Ba₆PtRu₂O₁₂Cl₂(101̄0) surface in P3̄m1, top layer Ba₃OCl, then O, from the bulk band edges
functional: r²SCAN
valence band maximum below the vacuum level: 3.55 eV

WSe2 on PtSe2
functional: r2SCAN+rVV10
interlayer binding energy per unit area: 16.1 meV/Å^2
vdW gap width: 3.54 Å
interfacial dipole: -0.104 eV

D022 titanium trialuminide
functional: r²SCAN
Ti-site Vzz: -2.47 ×10²¹ V/m²
ηQ(Ti): 0.00
absolute value of the nuclear quadrupole coupling constant of titanium: 14.7 MHz
highest nuclear quadrupole resonance frequency of titanium: 3.16 MHz
measured: quadrupole coupling = 14.39 MHz (for Ti, for ⁴⁹Ti, at room temperature, by nuclear magnetic resonance)

usovite-type Ba₂CaCuFe₂F₁₄
functional: r2SCAN+U
ratio of bulk modulus to shear modulus: 1.94
longitudinal acoustic velocity: 4.59 km/s
shear-wave speed cs: 2.54 km/s
average speed of sound: 2.83 km/s
θ_Debye: 352 K
minimum lattice thermal conductivity κ_min: 0.94 W/mK

Ca2MnAl3 in P63/mmc, (10-10) surface
functional: r²SCAN
WF: 2.99 eV

Sc5Co2Sb in I4/mcm
functional: r²SCAN
average Co spin magnetic moment within the atomic sphere: 0.98 μ_B

ZnInGaSe₄ in I4̄, hole carriers
functional: r2SCAN + spin-orbit coupling
S at carrier concentration 1e+18 cm⁻³ and T = 900 K: 700 μV/K
S at carrier concentration 1e+19 cm⁻³ and T = 900 K: 502 μV/K
S at carrier concentration 1e+20 cm⁻³ and T = 900 K: 309 μV/K
S at carrier concentration 1e+21 cm⁻³ and T = 900 K: 146 μV/K

amorphous HfO2, Eu on Hf's site, mean over sites
functional: r²SCAN
remark: the same calculation in HSE06 failed its lab check; a learned potential made the glass
charge-state transition level (0/1-) referenced to the VBM: 0.35 eV
charge-state transition level (1-/2-) referenced to the VBM: 3.12 eV